{"compound": "YCoGe", "space_group": "P4/nmm", "experiment": "YCoGe (Pnma): Sommerfeld coefficient = 6.6 mJ/(mol K²) (below 10 K, from the specific heat, on a single crystal)", "method": "DFT-r2SCAN", "energy above hull [meV/atom]": 7, "cohesive energy [eV/atom]": 4.89, "states at Fermi level [per eV per atom]": 0.32, "unenhanced Sommerfeld coefficient [mJ/(mol K²)]": 2.28, "density [g/cm³]": 6.56}
{"compound": "magnesium boron nitride (Mg3BN3)", "space_group": "P4/mmm", "system": "pressurized to 10 GPa", "method": "DFT-PBEsol", "entropy at 298.15 K [J/(mol K)]": 96.46}
{"compound": "GeCl", "space_group": "R3̄m", "method": "harmonic phonons in HSE06+D3 (as a correction to r2SCAN+rVV10's)", "remark": "relaxed again to a c axis 8% shorter than its try's", "vibrational entropy at 298 K by HSE06 [J/(mol K)]": 75.2, "harmonic heat capacity at 298 K by HSE06 [J/(mol K)]": 45.6, "lowest phonon among the waves that double the cell (negative if imaginary) by HSE06 [cm⁻¹]": 16, "ratio of the lowest phonon gap's upper edge to its lower (1 if there is no gap) by HSE06": 1.07, "highest phonon at Γ without the LO shift by HSE06 [cm⁻¹]": 435, "most imaginary phonon (negative, or 0 if there is none) by HSE06 [cm⁻¹]": 0}
{"compound": "non-crystalline titanium-molybdenum-palladium (59 at.% Ti, 27 at.% Mo and 14 at.% Pd)", "method": "DFT-r2SCAN", "remark": "a learned potential made the glass", "states at Fermi level [per eV per atom]": 1, "bare Sommerfeld coefficient [×10⁻⁴ k_B/K per atom]": 2.9}
{"compound": "potassium auride oxide (K3AuO)", "space_group": "Pm3̄m", "method": "r2SCAN+rVV10", "isochoric heat capacity (50 K) [J/(mol K)]": 66.0, "isochoric heat capacity (100 K) [J/(mol K)]": 94.0, "isochoric heat capacity (200 K) [J/(mol K)]": 113.5, "isochoric heat capacity (298 K) [J/(mol K)]": 119.5, "isochoric heat capacity (600 K) [J/(mol K)]": 123.5, "isochoric heat capacity (1000 K) [J/(mol K)]": 124.0}
{"compound": "Y2TiPt2In3", "space_group": "Amm2", "method": "DFT-r2SCAN", "energy above hull [meV/atom]": 92, "cohesive energy [eV/atom]": 4.77, "states at Fermi level [per eV per atom]": 0.50, "unenhanced Sommerfeld coefficient [mJ/(mol K²)]": 9.44, "density [g/cm³]": 9.24, "formation energy with spin-orbit coupling [eV/atom]": -0.826}
{"compound": "Sc₂Co₂Al", "space_group": "Immm", "method": "PBEsol+DMFT", "electronic heat capacity coefficient γ [mJ/(mol K²)]": 11.455}
{"compound": "Zr₂Ni₂IrPtAl₂", "space_group": "P4̄m2", "method": "DFT-r2SCAN", "energy above hull [meV/atom]": 67, "cohesive energy [eV/atom]": 5.91, "states at Fermi level [per eV per atom]": 0.35, "unenhanced Sommerfeld coefficient [mJ/(mol K²)]": 6.64, "density [g/cm³]": 10.02, "formation energy with spin-orbit coupling [eV/atom]": -0.817}
{"compound": "Mn₄Co₈Ga₃Ge", "space_group": "R3̄m", "method": "DFT-r2SCAN", "energy above hull [meV/atom]": 1, "cohesive energy [eV/atom]": 4.18, "states at Fermi level [per eV per atom]": 0.53, "unenhanced Sommerfeld coefficient [mJ/(mol K²)]": 20.0, "density [g/cm³]": 8.83}
{"compound": "InPd₄BiSb₂", "space_group": "Imm2", "method": "PBEsol+DMFT", "electronic heat capacity coefficient γ [mJ/(mol K²)]": 7.240}
{"compound": "LaNiO3", "space_group": "R-3c", "system": "-1.2% uniaxial strain along [1-100]", "experiment": "LaNiO3 (R-3c): Sommerfeld coefficient = 11.7 mJ/(mol K²) (on a single crystal)", "method": "PBEsol+DMFT", "remark": "doubtful: the cells may differ in a second way, such as a distortion that only some of them made, so their differences needn't come from the stated change", "electronic heat capacity coefficient γ [mJ/(mol K²)]": 9.410}
{"compound": "ThNi2Sn2", "space_group": "P4/nmm", "method": "DFT-r2SCAN", "energy above hull [meV/atom]": 0.0, "cohesive energy [eV/atom]": 4.88, "states at Fermi level [per eV per atom]": 0.45, "unenhanced Sommerfeld coefficient [mJ/(mol K²)]": 5.30, "density [g/cm³]": 9.90, "formation energy with spin-orbit coupling [eV/atom]": -0.529}